First-principles data

crystal  symmetry  case  experiment  functional  remark  result
Mn3(AsO4)2 (manganese(II) arsenate)  C2/m  -  -  r2SCAN+U  -  D_calc 4.83 g/cm3
LiBH4  Cmc21  -  LiBH4 (orthorhombic, Pnma): density = 0.66 g/cm³  DFT-PBEsol  -  D_calc 0.73 g/cm3
CsSrCl3 (cesium strontium chloride)  Cmcm  -  -  r2SCAN+rVV10  -  D_calc 3.27 g/cm3; ΔE vs. competing phases 24 meV atom⁻¹; atomization energy per atom 4.02 eV atom⁻¹
Ba2NF  R-3m  -  -  DFT-r2SCAN  -  atomic volume 23 Å3/atom
Ga3AlN2SbP  Pm  m/n superlattice, m = 2, n = 2  -  DFT-PBEsol  -  D_calc 5.051 g/cm3; ⟨d_NN⟩ 2.067 Å; a 6.238 Å; b-axis lattice constant 3.262 Å; c lattice constant 13.76 Å; angle between the a and c axes of the conventional cell 101.8 deg
CaCeRhAs2  P6_3mc  -  -  DFT-r2SCAN  -  shear modulus 30 GPa; Young's modulus E 80 GPa
ZrSnSe2Te2  Pm  2D slab, 1L  -  PBE+D3(BJ)  -  energy of cleavage 0.4 J m-2
LaSbOTe2  R-3m  -  -  DFT-HSE06  -  theoretical smallest valence-to-conduction band separation at the same k-point 1.31 eV
GaAl2As3  I-4m2  -  -  DFT-PBEsol  without LO-TO splitting  top zone-centre optical mode 383 1/cm
cubic perovskite barium stannate  -  -  smallest direct gap = 3.57 eV (cubic perovskite, single crystal, 300 K, STEM-EELS), density = 7.24 g/cm³  DFT-HSE06  -  theoretical smallest valence-to-conduction band separation at the same k-point 3.05 eV; D_calc 7.21 g/cm3; ΔE vs. competing phases -27 meV atom⁻¹
LaSCl (lanthanum sulfide chloride)  P4/nmm  -  LaSCl (orthorhombic, α-CeSI type, Pbca): density = 4.16 g/cm³ (X-ray density, X-ray powder diffraction)  DFT-r2SCAN  -  D_calc 4.151 g/cm3; ⟨d_NN⟩ 2.828 Å; a 4.839 Å; c lattice constant 7.052 Å; average distance from the S site to its 4 nearest neighbors 2.823 Å
Li28Te17  I-43m  -  -  DFT-HSE06  -  theoretical smallest valence-to-conduction band separation at the same k-point 1.63 eV; D_calc 3.64 g/cm3; ΔE vs. competing phases 65 meV atom⁻¹
Hg2MnTe3  P3m1  -  -  r2SCAN+rVV10  -  D_calc 6.95 g/cm3; ΔE vs. competing phases 13 meV atom⁻¹; atomization energy per atom 2.36 eV atom⁻¹
ZnTe (zinc telluride)  P6_422  -  -  r2SCAN+rVV10  -  net magnetization 0.0 μ_B/atom
niobium gallium carbide MAX phase  -  -  -  DFT-r2SCAN  -  E_f -0.6 eV atom⁻¹
GaAl2P3  Imm2  -  -  PET-OMAD-S+D3(BJ) (machine-learned potential)  -  average κ_L at room temperature 37.30 W/(m·K); κ_l,avg (300 K, no isotope scattering) 38.04 W/(m·K)
tetragonal perovskite strontium hafnate  -  Sc-for-Hf substitution, 1 of 8 replaced  -  DFT-PBE  -  a 5.795 Å; c lattice constant 8.341 Å; average bond length at the dopant site (6 nearest neighbors) 2.110 Å; volumetric strain based on volume per atom 0.140 %
BiSbSeTe2  R3m  2D slab, number of layers: 2  -  RPBE+D3  -  energy of cleavage 0.3 J m-2
rock salt zirconium nitride  Fm-3m  -  a = 4.567 Å (NaCl type), density = 7290 kg/m³ (theoretical, fully dense)  DFT-PBEsol  -  a 4.552 Å; D_calc 7.410 g/cm3; ⟨d_NN⟩ 2.276 Å; average distance from Zr to its 6 nearest neighbors 2.276 Å
Fe5Rh3  Im-3m  -  -  DFT-r2SCAN  -  E_f -0.2 eV atom⁻¹
CdCl2 (cadmium chloride)  Pnnm  -  -  DFT (LDA)  -  elastic Debye temperature θ_D 207.0 K
Al  Fm-3m  at 12 GPa  Al (Fm-3m) at ambient pressure: volume = 16.41 Å³/atom (diffraction)  DFT-PBEsol  -  atomic volume 14 Å3/atom
La3Sc  Pm-3m  -  -  DFT-PBEsol  -  logarithmically averaged phonon energy ħω_log 7.8 meV; defect-free London length λ_L 63 nm; ξ_clean 52 nm; superconducting gap variation over the Fermi surface 26 %; twice the first moment of the Eliashberg function α²F(ω) 82 meV²
AuS2At  C2/m  -  -  r2SCAN+D4  -  D_calc 7.41 g/cm3; ΔE vs. competing phases 58 meV atom⁻¹